Formation energy: theory against experiment

famatinite-type Cu3AsSe4: expt.: -157.2 kJ/mol, or -0.2037 eV/atom (formation enthalpy, 298 K, EMF) | calculated: PBE -0.155 eV/atom; LDA -0.006 eV/atom; r²SCAN -0.195 eV/atom
VN (Fm-3m): expt.: -217.1 kJ/mol, or -1.125 eV/atom (formation enthalpy, fcc); -217 kJ/mol, or -1.12 eV/atom (formation enthalpy, 298 K); -217.3 kJ/mol, or -1.126 eV/atom (formation enthalpy, B1); -217.5 kJ/mol, or -1.127 eV/atom (formation enthalpy, 298 K) | calculated: PBE -1.052 eV/atom; PBEsol -1.166 eV/atom; r²SCAN -1.162 eV/atom
Ag2SO3 (P21/c): expt.: -490.8 kJ/mol, or -0.8478 eV/atom (formation enthalpy, compiled table of standard values); -491 kJ/mol, or -0.848 eV per atom (formation enthalpy); -116 kcal/mol, or -0.8384 eV/atom (formation enthalpy) | calculated: r²SCAN -0.796 eV/atom; PBEsol -0.732 eV/atom; SevenNet-0 (machine-learned potential) -0.736 eV/atom
VCl3 (R-3): expt.: -134 kcal/mol, or -1.453 eV/atom (formation enthalpy, BiI3 type, 298 K); -573 kJ/mol, or -1.48 eV/atom (formation enthalpy, 298 K) | calculated: PBEsol -1.312 eV/atom; LDA -1.439 eV/atom; r²SCAN -1.637 eV/atom
CdI2-type NiTe2: expt.: -21 kcal/mol, or -0.304 eV/atom (formation enthalpy, 298 K) | calculated: PBEsol -0.267 eV/atom; vdW-DF2 -0.133 eV/atom; r²SCAN -0.225 eV/atom
orthorhombic perovskite LaCrO3: expt.: -1536 kJ/mol, or -3.184 eV/atom (formation enthalpy, 298.15 K, from solid-state cell emf measured at 875-1175 K) | calculated: HSE06 -3.051 eV/atom; PBE+U -3.197 eV/atom; r²SCAN -3.187 eV/atom
1T-VBr2: expt.: -87.3 kcal/mol, or -1.26 eV/atom (formation enthalpy, 298 K); -364.4 kJ/mol, or -1.259 eV/atom (formation enthalpy, hexagonal, 298 K); -83 kcal/mol, or -1.2 eV/atom (formation enthalpy, CdI2 type, 298 K); -365.3 kJ/mol, or -1.262 eV/atom (formation enthalpy, 298 K) | calculated: r2SCAN+U -1.213 eV/atom; r²SCAN -1.299 eV/atom
Te3Cl2 (P21/c): expt.: -154 kJ/mol, or -0.319 eV/atom (formation enthalpy, 298 K, e.m.f. of galvanic cells); -154.14 kJ/mol, or -0.31951 eV/atom (formation enthalpy, 298.15 K, e.m.f.) | calculated: PBE+D3(BJ) -0.349 eV/atom; r2SCAN+D4 -0.41 eV/atom; SevenNet-l3i5+D3(BJ) (machine-learned potential) -0.375 eV/atom
Th3Si2 (P4/mbm): expt.: -279.6 kJ/mol, or -0.5796 eV/atom (formation enthalpy, 298 K) | calculated: LDA -0.656 eV/atom; PBEsol -0.688 eV/atom; r²SCAN -0.683 eV/atom
Ruddlesden-Popper Ca4Ti3O10: expt.: -5664.7 kJ/mol, or -3.4536 eV/atom (formation enthalpy, 298 K) | calculated: r²SCAN -3.415 eV/atom; r2SCAN+U -3.429 eV/atom; HSE06 -3.24 eV/atom
magnetoplumbite-type CaAl12O19: expt.: -10813 kJ/mol, or -3.5022 eV/atom (formation enthalpy, 298 K) | calculated: HSE06 -3.151 eV/atom; r2SCAN0 -3.386 eV/atom; r²SCAN -3.31 eV/atom
vacancy-ordered double perovskite Rb2PtCl6: expt.: -1245.6 kJ/mol, or -1.4344 eV/atom (formation enthalpy, 298 K) | calculated: HSE06 -1.361 eV/atom; PBE -1.289 eV/atom; PBEsol -1.307 eV/atom